crystal & symmetry & system & method & remark & result & experiment \\
\hline
Ru2CdAl3 & Cmmm & - & r²SCAN-L & - & electronic DOS in a window of about ±0.2 eV centered on the Fermi energy 0.337 states/eV per atom & - \\
Ba3Au4Al4 & I-43m & - & r2SCAN & - & E_form -0.64 eV per atom & - \\
Na2CdAcF8 & Pmmm & - & r2SCAN & - & total spin moment (SOC included) 1.00 μB per formula unit & - \\
MnMo4 & R-3m & - & PBEsol & not the ground state & B_0 218 GPa & - \\
La2NiPt4As3 & P-4m2 & - & r2SCAN & - & density of states at the Fermi energy including spin-orbit interaction 0.61 per eV per atom & - \\
NaBeVO4 & I-4 & - & r2SCAN & - & energy offset between the first and second valence bands 0.00 eV & - \\
KTl2TiCl6 & P-1 & - & r²SCAN+U+rVV10 & - & Weiss temperature θ_W -0.50 K & - \\
ZnCoF4 & C2/c & - & HSE06 & - & computed energy band gap 4.92 eV & - \\
ordered SrAg2Ga0.5Al1.5 & P-4m2 & - & r2SCAN & - & E_form -0.26 eV per atom & - \\
rhombohedral germanium monotelluride & - & - & r2SCAN & - & unit-cell parameter a 4.187 Å; cell length c 11.06 Å & a = 4.16, c = 10.677 Å (powder XRD) \\
Cu3Sb2 & Ibam & - & r2SCAN & - & DOS(E_F) 0.40 per eV per atom & - \\
V3Ir2Pt & P4/mmm & (001) facet, outermost layer half a plane of Pt, subsurface V & r2SCAN & - & γ_surf 2.51 J/m2 & - \\
LiGaGe2Si5As2 & P3m1 & - & r²SCAN+rVV10 & - & B_0 64 GPa & - \\
ordered Ca2Mg0.5Cd0.5PAs & Cm & +0.5% (001) biaxial strain & PBEsol & - & atomic volume 24.1 Å³ per atom & - \\
TiWAl & Fmm2 & - & SOGGA & - & atomic volume 15.6 Å³ per atom & - \\
kesterite Cu2ZnGeTe4 & - & germanium vacancy, growth conditions most conducive to defect formation & r²SCAN+rVV10 with HSE06 band edges & further charges may be stable & formation energy in the -2 charge state with the Fermi level at the valence band maximum 2.32 eV; formation energy in the -3 charge state with the Fermi level at the valence band maximum 3.27 eV & - \\